R-3m CdCN2(01-12) on Fm-3m CaO(100) by r2SCAN+rVV10 → interfacial work of separation 0.851 J m⁻², shortest interatomic distance across the interface 2.36 angstrom, interface dipole Δ 1.23 eV
SmAuO2 (samarium gold oxide) in R-3m, rhombohedral by DFT (PBEsol) → magnetization M 1.25 Bohr magnetons per atom
Sr3PtP2 (strontium platinum phosphide) in Pnma, orthorhombic by r2SCAN+rVV10 → Pt–P nearest-neighbor distance 2.51 angstrom, Sr–Pt nearest-neighbor distance 2.98 angstrom, Sr–P nearest-neighbor distance 3.06 angstrom
intermetallic EuCdSn in P63mc, hexagonal by DFT (r2SCAN) → C11 98.9 GPa, C12 38.6 GPa, C13 24.1 GPa, C33 61.4 GPa, C44 42.0 GPa
Ba8RhN2 (barium rhodium nitride) in C2/m, monoclinic by r2SCAN+rVV10 → ωp 0.97 eV, vF,rms 2.04 ×10⁵ m/s, bulk resistivity × electron mean free path 115 ×10⁻¹⁶ Ω m², smallest intraband plasma frequency 0.85 eV, ωp,max 1.15 eV, ρλ along the most favorable axis 88.1 ×10⁻¹⁶ Ω m²
wurtzite GaN in P63mc, Ca on Ga's site next to Mg on Ga's site by hybrid DFT (HSE06) → μ_spin(q = 0) 2 μ_B, μ_spin(q = -1) 1 μ_B, μ_spin(q = -2) 0 μ_B
ScHfRuIr in F-43m by DFT (r2SCAN) → calculated band gap with SOC 0.00 eV
bismuthinite (Bi2S3) in Pnma, no spin by r2SCAN+rVV10 → formation energy from the elements -0.44 eV atom⁻¹ [measured: Bi2S3 (Pnma): formation enthalpy = -143.1 kJ/mol (298 K, tabulated standard enthalpy of formation)]
RbTlCu2I4 (rubidium thallium copper iodide) in I222, orthorhombic by hybrid DFT (HSE06) → calculated band gap 3.68 eV
Al3B2As4Sb in Cm by PET-MAD-S 1.6 (machine-learned potential) → formation energy from the elements -0.20 eV atom⁻¹
ordered Ba2.5Ca0.5Au2 in C2/m, monoclinic by DFT (r2SCAN) → formation energy from the elements -0.62 eV atom⁻¹
chalcopyrite silver selenogallate in I-42d, tetragonal by HSE06+SOC → relaxation-time-normalized electrical conductivity of the undoped crystal at 900 K 0.00072 ×10¹⁸ per Ω m s
Ca5Zr3F22 (calcium zirconium fluoride) in P21212, orthorhombic by DFT (r2SCAN) (remark: signs depend on the cell's orientation) → r52 0.22 pm/V, r63 -0.19 pm/V, r41 -0.01 pm/V
Ca3MgTe4 (calcium magnesium telluride) in R-3m, rhombohedral, temperature: 300 by Boltzmann equation in r2SCAN → isotropic average of the lattice thermal conductivity tensor at 300 K (Boltzmann transport, r2SCAN meta-GGA) 3.20 W/m-K, smallest principal value of the lattice thermal conductivity tensor at 300 K calculated with the r²SCAN functional 2.98 W/m-K, r2SCAN Boltzmann-transport lattice thermal conductivity anisotropy (highest/lowest direction) at 300 K 1.21, average frequency-normalised phonon linewidth at 300 K (Boltzmann transport, r2SCAN) 3.44 %, off-diagonal fraction κOD/κL at 300 K (BTE, r2SCAN) 7.08 %
TiNiSi4 in R-3m by DFT (PBEsol) → C33 299.3 GPa, C44 107.9 GPa, isotropic Poisson ratio (VRH) 0.260, isotropic aggregate VP 7.712 km/s, transverse sound velocity vt of the polycrystalline aggregate 4.390 km/s, Debye temperature from elastic wave velocities 596.5 K
ordered CaHf0.5Zr0.5N2 in P2/m, monoclinic by HSE06+SOC → thermopower of the undoped material at 900 K assuming DOS-proportional scattering -243 μV K⁻¹
Cs2SiTeSe2 in C2/m, monoclinic by r2SCAN+rVV10 → occupied Te 5p band center relative to the valence band maximum -0.98 eV, electron occupation of the 4p subshell per selenium atom 4.8, occupied Se 4p band center relative to the valence band maximum -2.07 eV
KZnP in P63/mmc by r2SCAN+rVV10 → G 32 GPa, Young's modulus 77 GPa
CaIn2O4 in Fd-3m, Ca on In's site by r2SCAN with HSE06 band edges (remark: further charges may be stable) → number of unpaired electrons per defect of charge 0 1, number of unpaired electrons per defect of charge -1 0.00
MoCrNiRu in Pmmm by DFT (r2SCAN) → magnetization M 0.00 Bohr magnetons per atom
Ca2AlO3Cl in P4/nmm, tetragonal by r2SCAN+U, at the ground state's structure → estimated EC − E_5d(Ce³⁺) 0.81 eV
ScTeS in Cmcm, orthorhombic by r2SCAN+rVV10 (remark: metallic, and in good metals electrons carry most of the heat) → electronic part of the thermal conductivity (WF law, r2SCAN, 300 K) 20.00 W/m-K, average sound velocity vm 2.55 km/s, maximum speed of sound in any direction 5.82 km/s, lowest elastic wave velocity along any direction 1.64 km/s, polycrystalline specific acoustic impedance ρv_L 19.8 MRayl, minimum lattice thermal conductivity at 300 K (Cahill model) 0.56 W/m-K
rock-salt scandium monoselenide, Sc-site In, 1 out of 16 by hybrid DFT (HSE06) (remark: doubtful: it includes the strain energy of another functional's geometry) → substitution energy 2.79 eV
Rb3Ac3HfO8 (rubidium actinium hafnium oxide) in R-3m, rhombohedral by DFT (r2SCAN) → average Bader charge of Rb 0.83 e, average Bader charge of Ac 2.19 e, average Bader charge of Hf 2.64 e, average Bader charge of O -1.46 e